Calculated properties

According to r²SCAN, Pd3Pt4Cu [C2/m, #12] has an absorptive part ε_2 of the interband dielectric function averaged from 800 to 2500 nm of 71.
According to r2SCAN with spin–orbit coupling, K3LuSb2O6 [P-3m1, #164] has a spin splitting of the valence band of 0.00 meV, a linear spin-splitting coefficient for holes of 0.00 eV Å, a spin splitting of the conduction band of 0.00 meV and a conduction band spin splitting parameter α_c of 0.00 eV Å.
According to r2SCAN shifted to the HSE06 gap, BaPdCm2O5 [P4/mbm] has a refractive index extrapolated to infinite wavelength of 2.26, a high-frequency relative permittivity of 5.10, an index of refraction at 589 nm of 2.33, a birefringence Δn at long wavelengths of 0.063, a double refraction for 589 nm light of 0.080 and a ν_d of 23.
According to r2SCAN+U, Mn3CrO6 [P1] has an elastic stiffness C45 of 6.5 GPa, an elastic stiffness C46 of 3.5 GPa and an elastic stiffness C56 of -1.2 GPa.
At the r2SCAN+rVV10 level, 1L WSi2N4/Sc(0001) shows an unrelaxed W_sep of 0.588 J/m^2, an interlayer distance of 2.33 Å, a contact work function of 3.61 eV and a vacuum level (VL) shift due to the added sheet of -0.747 eV.
At the PBEsol level, GdScO3 [Pnma] (-3% uniaxial strain along [001], other dimensions held) shows a wavenumber of the lowest-lying optical phonon at the Brillouin zone centre (negative if imaginary) of 85.26 cm⁻¹.
At the r2SCAN+rVV10 with HSE06 band edges level, I-42d CuAlSe2(110) on F-43m YPtSb(110) shows a band offset VBM(CuAlSe2) − VBM(YPtSb) of -1.55 eV and a band offset CBM(CuAlSe2) − CBM(YPtSb) of 0.122 eV.
At the r2SCAN+rVV10 level, W(110) on anti-rutile-type Ti2N(110) shows a separation work of 3.69 J/m^2, an interfacial work of adhesion (bounded above by 2γ of the metal) of 3.69 J/m^2, a θ_c of 93.3 degrees and an interfacial distance of 2.00 Å.
According to r²SCAN, Ti3Fe2Rh [P4/mmm] has an incompressibility of 156 GPa.
According to r2SCAN+rVV10 with HSE06 band edges, a substitutional nitrogen impurity at the selenium site in BaHgSe2 [Pmc21, #26] (site 2b at 0.5 0.02 0.28, in the growth that favours it most) has a formation energy with the Fermi level at midgap of 4.39 eV.
According to HSE06, Sr(XeF2)3(PF6)2 (001) [C2/m, #12] (top layer F, then F (out of Xe2F), F2P, F, F, 2 F, 2 Xe (out of Xe2F), 2 F, Sr and 2 F, from the bulk band edges) has a VBM depth below vacuum of 11.63 eV.
According to HSE06, C8HN4O2Rb (001) [P21/c, #14] (top layer N, then C, from the bulk band edges) has a VBM depth below vacuum of 7.02 eV.
According to r2SCAN+rVV10, Pt2Hg (10-10) [P-3m1, #164] has a surface energy σ of 1.10 J/m^2.
According to r²SCAN, thallous perchlorate [Pnma, #62] has a cell volume per atom of 16.7 Å³/atom. In the lab, it shows a volume of 17.02 Å³/atom (diffraction).
At the r²SCAN level, V2MoAl [P4/mmm] shows an absolute value of the nuclear quadrupole coupling constant of molybdenum of 3.36 MHz, a max. NQR freq. (Mo) of 1.01 MHz, a V_zz at the Al nucleus of -1.48 ×10²¹ V/m², a quadrupole asymmetry parameter for aluminum of 0.00, an absolute value of the nuclear quadrupole coupling constant of aluminum of 5.26 MHz and a max. NQR freq. (Al) of 1.58 MHz.
At the HSE06 level, MgFeInO4 [Imma, #74] shows a calculated energy gap of 4.14 eV.
According to SevenNet-l3i5 (machine-learned potential), LaAuOSe [P4/nmm, #129] has a wavenumber of the lowest-lying optical phonon at the Brillouin zone centre (negative if imaginary) of -66.64 cm⁻¹.
At the PBEsol level, orthorhombic BeSiN2 [Pna21] (-0.8% biaxial strain in the (001) plane) shows a total (electronic + ionic) dielectric constant of 8.6.
According to r²SCAN, Ba3Rh2MoO9 [P63/mmc, #194] has a bulk-to-shear modulus ratio of 2.31, a compressional wave velocity of 5.69 km/s, a transverse elastic wave velocity v_t of 2.98 km/s, an average speed of sound of 3.33 km/s, a Debye temperature θ_D of 417 K and a minimum lattice thermal conductivity of 1.1 W/mK.
At the r²SCAN level, TiIrPtGa [I-4m2] shows a Ti 3d PDOS at E_F (states/eV/Ti atom) of 0.22, an Ir 5d PDOS at E_F (states/eV/Ir atom) of 0.055, a Pt 5d PDOS at E_F (states/eV/Pt atom) of 0.066, a Ga 4s PDOS at E_F (states/eV/Ga atom) of 0.003 and a Ga 4p PDOS at E_F (states/eV/Ga atom) of 0.062.
According to r2SCAN+rVV10 with HSE06 band edges, Pt2B(0001) [P63/mmc] on a ZnSe(111)A [F-43m] substrate (remark: this method failed a lab check: a barrier's change between two metals on one substrate) has an electron barrier height of 1.55 eV and a hole barrier height of 0.794 eV.
According to r²SCAN, Cu2HfSeS2 [C2/m, #12] has a Cu 3d orbital occupancy per atom of 9.7, a normalized first moment of the occupied Cu 3d projected density of states about the VBM of -2.24 eV, a Hf 5d orbital occupancy per atom of 2.8, a Se 4p orbital occupancy per atom of 4.6, a normalized first moment of the occupied Se 4p projected density of states about the VBM of -3.07 eV and a S 3p orbital occupancy per atom of 4.8.
According to r2SCAN+U, TiSb3(PO4)6 [R3, #146] has a P–O nearest-neighbor distance of 1.51 Å, a Ti–O nearest-neighbor distance of 1.92 Å and a Sb–O nearest-neighbor distance of 1.94 Å.
At the r²SCAN level, Ti4Nb3Rh [Pmmm, #47] shows a Ti–Rh nearest-neighbor distance of 2.67 Å and a Ti–Nb nearest-neighbor distance of 2.77 Å.